Computed values

When Rb2PdF6 (Fm-3m) is calculated with GW (G0W0@PBE), the calculated direct band gap is 6.090 eV. We ran GGA-PBEsol on H1 Li1 Pd1 (No. 131) and found that its formation energy from the elements is -0.39 eV per atom. When F2 I1 Rb1 (No. 12) is calculated with an optimally tuned hybrid (PBE-based, with a spin-orbit correction), the calculated direct–fundamental bandgap difference (optimally tuned hybrid functional) is 0.18 eV. We ran GGA-PBEsol on B1 NaBr (at 6 GPa) and found that its a-axis lattice constant is 5.575 Å, its density is 3.944 g/cm3, its mean NN distance is 2.788 Å, its minimum first-shell distance around Na is 2.788 Å, its longest Na bond length in the first coordination shell is 2.788 Å and its ΔV/V0 is -16.29 %. In experiments on NaBr (NaCl structure, Fm-3m) at ambient pressure, a = 5.977 Å (299 K). In experiments on NaBr (cubic, Fm-3m) at ambient pressure, the density is 3.202 g/cm³ (single crystal, 300 K). We ran r2SCAN, averaged at 300 K on Li1 Mn1 P1 (No. 166) and found that its avg. mh* is 1.54 m0. When Hf1 N3 Nb2 (No. 139) (same cell size and shape as HfZr₂N₃) is calculated with r²SCAN, the density of states within about 0.2 eV of the Fermi energy is 0.355 states/eV per atom, the free-carrier plasma energy averaged over all directions is 7.086 eV, the ab-plane unscreened plasma frequency is 8.630 eV, the intraband plasma energy for polarisation parallel to the c axis is 1.283 eV, the ⟨ρλ⟩ (orientational average) is 8.474 10⁻¹⁶ Ω m² and the (ρλ)_ab is 5.718 10⁻¹⁶ Ω m². We ran GGA-PBE on K1 Tl2 (No. 74) and found that its net spin moment is 0.00 μ_B/atom. We ran r2SCANh on UVF6 (Fm-3m) and found that its calculated Eg^dir is 1.47 eV and its density is 4.38 g/cm3. When Lu1 Ni2 Sn1 (No. 225) (same cell size and shape as LuPd₂Sn) is calculated with LDA, the density of states within about 0.2 eV of the Fermi energy is 0.703 states/eV per atom, the average Fermi velocity is 4.127 10⁵ m/s and the highest spin moment of any atom is 0.000 Bohr magnetons. When Al2 N5 Sc3 (No. 71) is calculated with MACE-MPA-0+D3(BJ) (machine-learned potential), the formation energy from the elements is -1.71 eV per atom. We ran HSE on 2H-CuScO₂ and found that its calculated electronic band gap is 3.67 eV. Measurements on CuScO2 (3-layer polytype, R-3m) find an optical gap of 3.88 eV (powder, UV-vis absorption spectra). We ran r²SCAN on Au1 H2 Zr2 (No. 139) and found that its density is 9.40 g/cm3, its E_hull (compound itself excluded from the hull) is 47 meV atom⁻¹, its atomisation energy per atom is 4.47 eV per atom and its total density of states (TDOS) at EF is 0.58 per eV per atom.